Computed values

With PET-MAD-S 1.6 (machine-learned potential), we obtain for CaScZn<sub>4</sub> (Pmmm, No. 47) ((001)-plane biaxial strain: +1%) a lowest zone-center optical phonon frequency (negative if imaginary) of 86.23 cm⁻¹.
With DFT-r2SCAN, we obtain for Sc4ZrRh (P4/mmm) a plasma frequency of 2.97 eV, an rms band velocity at the Fermi level of 2.69 ×10⁵ m/s, a resistivity–mean free path product (ρλ) of 16.3 ×10⁻¹⁶ Ω m², a minimum plasma energy ħω_p of 0.64 eV, an ω<sub>p</sub>,max of 3.60 eV and a ρ × λ (best axis) of 11.2 ×10⁻¹⁶ Ω m².
Calculations on Ag<sub>6</sub>Sn<sub>5</sub> (C2/c, No. 15) with DFT-r2SCAN yield a D(E<sub>F</sub>) of 0.36 per eV per atom.
Experiment gives unstrained CuGaSe2 (chalcopyrite, I-42d) a band gap of 1.68 eV (300 K). Calculations on chalcopyrite copper gallium selenide (shear strain of +3.6% between the [110] and [001] directions) with GLLB-SC yield a calculated band-gap energy of 1.0 eV.
With r2SCAN+rVV10, we obtain for Sr<sub>2</sub>AgAuBi<sub>2</sub> (P-6m2, No. 187) an electric field gradient V<sub>zz</sub> at Sr of 0.48 ×10²¹ V/m², a (V<sub>xx</sub> − V<sub>yy</sub>)/V<sub>zz</sub> at the Sr site of 0.00, a Sr quadrupolar coupling magnitude of 3.56 MHz, a highest Sr NQR frequency of 0.593 MHz, an electric field gradient V<sub>zz</sub> at Ag of 14.1 ×10²¹ V/m² and a (V<sub>xx</sub> − V<sub>yy</sub>)/V<sub>zz</sub> at the Ag site of 0.00.
With r2SCAN+rVV10, we obtain for InAl<sub>4</sub>Se<sub>7</sub> (Pmn2<sub>1</sub>, No. 31) a m<sub>h</sub>* (∥ a) of 3.1 m_e and an effective mass of holes in the c direction of 6.8 m_e.
With SevenNet-0 (machine-learned potential), we obtain for SrIrCo (Imma, No. 74) a volume per atom of 18 A^3/atom.
Calculations on CoBO<sub>3</sub> (Ama2, No. 40) with DFT-r2SCAN yield a volume per atom of 9 A^3/atom.
Calculations on Ba<sub>2</sub>InAlTe<sub>5</sub> (Cmc2<sub>1</sub>, No. 36) with r2SCAN+rVV10 yield a conduction-band effective mass of 0.81 m_e.
Calculations on LaHg2 (P6/mmm) with DFT-r2SCAN (remark: metallic, and in good metals electrons carry most of the heat) yield a bulk/shear modulus ratio of 2.30, a longitudinal sound velocity of 2.84 km s⁻¹, a sound velocity v<sub>T</sub> (shear mode) of 1.49 km s⁻¹, a Debye-averaged speed of sound of 1.67 km s⁻¹, a characteristic Debye temperature Θ of 166 K and a minimal lattice thermal conductivity (k<sub>min</sub>) of 0.36 W/mK.
With DFT-r2SCAN, we obtain for Ca<sub>2</sub>Pd<sub>4</sub>GeP<sub>3</sub> (P-4m2, No. 115) an electron occupation of the 4d subshell per palladium atom of 9.3, a normalized first moment of the occupied Pd 4d projected density of states about E<sub>F</sub> of -3.78 eV, an electron occupation of the 4s subshell per germanium atom of 1.6, a normalized first moment of the occupied Ge 4s projected density of states about E<sub>F</sub> of -8.43 eV, an electron occupation of the 4p subshell per germanium atom of 2.8 and a normalized first moment of the occupied Ge 4p projected density of states about E<sub>F</sub> of -3.63 eV.
With DFT-r2SCAN, we obtain for KNi<sub>2</sub>S<sub>2</sub> (I4/mmm, No. 139) a T<sub>MFA</sub> of 1270 K, a Weiss temperature θ<sub>W</sub> of 1270 K and a magnon energy bandwidth of 1020 meV.
Calculations on TlBa6I5 (C2/m) with r2SCAN+rVV10 yield an electron occupation of the 5p subshell per iodine atom of 5.7 and a normalized first moment of the occupied I 5p projected density of states about E<sub>F</sub> of -5.51 eV.
With r2SCAN+U, we obtain for PaU4O10 (I4/m) a D(E<sub>F</sub>) of 0.27 per eV per atom.
Calculations on a neutral Ag vacancy defect (VAg) (site 2 of 2) in LiAg<sub>3</sub>I<sub>4</sub> (I-42m, No. 121) (32-atom supercell, referenced to the pure elements) with DFT-PBEsol yield a ΔE<sub>f</sub> of 0.7 eV.
With DFT-r2SCAN, we obtain for VRh<sub>2</sub>Zn (P4/mmm, No. 123) an electric field gradient V<sub>zz</sub> at V of 0.49 ×10²¹ V/m², a (V<sub>xx</sub> − V<sub>yy</sub>)/V<sub>zz</sub> at the V site of 0.00, a V quadrupolar coupling magnitude of 0.622 MHz, a highest V NQR frequency of 0.133 MHz, an electric field gradient V<sub>zz</sub> at Rh of -4.95 ×10²¹ V/m² and a (V<sub>xx</sub> − V<sub>yy</sub>)/V<sub>zz</sub> at the Rh site of 0.06.
With r2SCAN+rVV10, we obtain for Ba<sub>2</sub>HBr<sub>2</sub>F (P-4m2, No. 115) (300 K) a grain-interior phonon thermal conductivity parallel to a at 100 nm grain size of 2.9 W/mK, a b-axis lattice thermal conductivity of a single 100 nm grain of 2.9 W/mK and a κ<sub>L</sub> ∥ c (within one 100 nm grain) of 2.0 W/mK.
As measured, Cr2SiO4 (Fddd) has a = 5.701, b = 9.585, c = 11.165 Å (diffraction, on the paper's own axes). With PBE+D3, we obtain for chromium(II) orthosilicate (Fddd, No. 70) (remark: D3 may have made this false) a length of lattice vector a of 5.719 Å, a b of 9.542 Å and a unit-cell parameter c of 11.043 Å.
Calculations on Hf<sub>2</sub>Ti<sub>2</sub>C<sub>3</sub> (C2/m, No. 12) with DFT-r2SCAN yield a ρ(300 K) for 8 nm × 8 nm wire from r2SCAN of 24.1 uOhm cm.
Calculations on TiTaB (Cmcm, No. 63) with DFT-r2SCAN yield a plasma frequency of 5.40 eV, an rms band velocity at the Fermi level of 3.98 ×10⁵ m/s, a resistivity–mean free path product (ρλ) of 7.25 ×10⁻¹⁶ Ω m², a minimum plasma energy ħω_p of 3.39 eV, an ω<sub>p</sub>,max of 7.04 eV and a ρ × λ (best axis) of 4.41 ×10⁻¹⁶ Ω m².
With DFT-r2SCAN, we obtain for La<sub>3</sub>CuSiS<sub>7</sub> (P6<sub>3</sub>, No. 173) a refractive index n<sub>⊥</sub> for polarisation normal to c of 2.567 and a n (E ∥ c) of 2.511.
Calculations on cesium copper tribromide (I4/mmm, No. 139) with DFT-HSE06 yield a formation enthalpy of -1.1 eV per atom.
Calculations on CaGa<sub>2</sub>Al (Cmcm, No. 63) with DFT-r2SCAN yield an absorption cross section per unit volume of a small sphere in water from 400 to 700 nm of 9.8 μm²/μm³ and an absorption cross section per unit volume of a small sphere in water from 700 to 1350 nm of 4.3 μm²/μm³.
Calculations on EuBr2 (Pa-3) with r2SCAN+rVV10 (remark: the magnetic order is undecided) yield a largest atom-resolved magnetic moment of 6.90 μ_B and a saturation magnetic polarisation J<sub>s</sub> of 0.81 T.